First-principles data

compound & symmetry & system & functional & remark & result & measured \\
\hline
orthorhombic KCaF$_{3}$ & Pnma & S replacing F, 8d site (0.21, 0.54, 0.71), growth conditions most favorable to the defect & r2SCAN with HSE06 band edges & further charges may be stable & formation energy with Fermi level in mid gap 2.59 eV & - \\
BeCdSi$_{2}$P$_{4}$ & I$\bar{4}$ & Be vacancy defect, growth conditions giving the lowest defect formation energy & r2SCAN with HSE06 band edges & further charges may be stable & formation energy with Fermi level at valence band top (charge +2) 1.23 eV; formation energy with Fermi level at valence band top (charge +1) 1.71 eV; formation energy with Fermi level at valence band top (charge 0) 2.63 eV; formation energy with Fermi level at valence band top (charge -1) 2.85 eV; formation energy with Fermi level at valence band top (charge -2) 3.45 eV & - \\
C13H14Cl2N2Zn & P21/m & (001) surface, ending in 2 H over 2 H and H2Cl, from the bulk band edges & r2SCAN+rVV10 & - & surface electron affinity 2.58 eV & - \\
Ag$_{16}$Sn$_{7}$IrTe$_{16}$Se$_{8}$ & Pm & - & r2SCAN+rVV10 & - & volume 30.4 Å³ per atom & - \\
KZrF$_{5}$(100) surface & Immm & 10.4 Å thick layer & r2SCAN+D3(BJ)-ATM & - & calculated band gap 6.41 eV & - \\
CsBaNpO$_{4}$ & I4mm & - & r²SCAN & - & effective density of valence states at 300 K 1.3e+20 per cm³; distance to the next valence band of its spin 0.65 eV; distance to the valence top of the other spin 2.01 eV & - \\
cubic perovskite SrGeO$_{3}$ & - & - & r²SCAN & - & volume 11.0 Å³ per atom & SrGeO3 (C2/c): volume 15.91 Å³/atom (293 K, diffraction) \\
ScHfPt6 & Fm-3m & - & the RPA on formation and cohesion (on r2SCAN's orbitals) & - & cohesive energy by the RPA 6.61 eV per atom; formation energy by the RPA -1.14 eV per atom & - \\
β-Ga$_{2}$O$_{3}$ & - & defect pair of Be replacing Ga and Zn replacing Ga & HSE & - & transition level above valence band (0/-1) 1.42 eV; transition level below conduction band (0/-1) 2.76 eV; transition level above valence band (-1/-2) 1.82 eV; transition level below conduction band (-1/-2) 2.36 eV & - \\
wurtzite MgSe & P6$_{3}$mc & under biaxial strain of +1.5% in the (11$\bar{2}$0) plane, other dimensions fixed & GGA-PBEsol & - & lowest optical phonon at the zone centre (negative if imaginary) 56.04 cm⁻¹; mean electronic relative permittivity 4.756; long-wavelength refractive index (mean over directions) 2.181 & unstrained MgSe (phase not stated): refractive index 2.44 (at 589 nm); unstrained MgSe (rock salt, Fm-3m): electronic permittivity 5.9 \\
TbY$_{7}$H$_{16}$ & Fm$\bar{3}$m & - & r²SCAN & - & bulk modulus 85 GPa & - \\
a-Se-Ag-Te (15 at.% Ag and 13 at.% Te, balance Se) & - & - & r2SCAN with HSE06's shift & a learned potential made the glass & refractive index at 1550 nm 3.788 & - \\
VIr on CdTe(001) & - & - & r2SCAN with HSE06 band edges & this method failed its lab check & electron barrier 0.47 eV; hole barrier 0.77 eV & - \\
TlSnPS$_{4}$(010) surface & Pna2$_{1}$ & terminated by Tl (out of TlPS) over S, S, PS (out of TlPS), Sn, S, S, Sn, TlPS, S, S, S, S, TlPS and Sn & r2SCAN+rVV10 & - & outer atoms move out from slab middle (Tl) -0.29 Å & - \\
NiIr5 & P-6m2 & on the lattice of NiCu5 & PBEsol+DMFT & - & largest lasting moment of a d shell in the paramagnet 0.099 μB; largest instantaneous moment of a d shell 0.999 μB; mass enhancement of the quasiparticles 1.102 & - \\
InUBr$_{6}$ & C2/m & - & r2SCAN+rVV10 & - & energy above hull 131 meV/atom; cohesive energy 3.45 eV/atom; density 4.82 g/cm³; formation energy with spin-orbit coupling -1.270 eV/atom & - \\